Calculated properties

crystal  symmetry  system  method  average volume per atom [A^3/atom]  expt.
C12H8AgN5O3  C2  at 4.5 GPa  PET-OMat-S+D3(BJ) (machine-learned potential)  9.1  C12H8AgN5O3 (C2) at ambient pressure: volume 11.46 Å³/atom (293 K, diffraction)
Al4AuLaSi2  R-3m  -  r²SCAN  20.4  -
Au2CaO4  I41/a  -  r²SCAN  13.0  volume 12.86 Å³/atom (diffraction)
As5BGa4  I-4  -  GGA-PBEsol  20.5  -